Computed values

Formula; Space group; Theory; Remark; Lattice thermal conductivity along the a axis at 300 K from the Boltzmann transport equation with r2SCAN+U [W/mK]; κ_lat,b (300 K, BTE, r²SCAN+U) [W/mK]; Phonon thermal conductivity in the c direction at 300 K from the BTE with r2SCAN+U force constants [W/mK]; Lattice thermal conductivity along the most conductive direction at 300 K (BTE, r2SCAN+U) [W/mK]; Directionally averaged isotopically pure lattice thermal conductivity κ_lat at 300 K from the Boltzmann transport equation with r²SCAN+U [W/mK]; experiment
MnScO3; #185; r²SCAN+U; without scattering by spins; 7.37; 7.37; 12.12; 12.12; 8.96; -
nickel gallium oxide; #74; r²SCAN+U; without scattering by spins; 35.77; 35.39; 36.80; 36.80; 36.56; NiGa2O4 (alloy, Fd-3m): thermal conductivity = 9 W/(m K) (film, 50 nm, 295 K, time-domain thermoreflectance)
CuMn2(PO4)2; #2; r²SCAN+U; without scattering by spins; 7.84; 7.16; 6.51; 8.38; 6.97; -